DFT results

Formula & Symmetry & Theory & Atomic volume [Å³ per atom] & lab value \\
\hline
TiNi3 & R-3m & PBE & 11.8 & TiNi3 (P63/mmc): volume 11.67 Å³/atom (diffraction) \\